Simulation summary

Within the RPA on the volume (on PBEsol's orbitals), ZnCu2B2S5 (No. 1) is found to have a volume by the RPA of 15.18 Å³ per atom. Be4NaSbO7 (No. 216) was studied in the RPA on the volume (on PBEsol's orbitals), where its volume by the RPA equals 8.74 Å³ per atom. When Be4NaSbO7 (P63mc) is measured, the volume is 8.89 Å³/atom (diffraction). BeFeSi (No. 43) was studied in the RPA on the volume (on PBEsol's orbitals), where its volume by the RPA equals 9.93 Å³ per atom. Within the RPA on the volume (on PBEsol's orbitals), SrHgCdF6 (P-6) is found to have a volume by the RPA of 12.94 Å³ per atom. Within the RPA on the volume (on PBEsol's orbitals), lithium hexatitanate (No. 12) is found to have a volume by the RPA of 12.48 Å³ per atom. Experimentally, it has a volume of 12.32 Å³/atom (diffraction).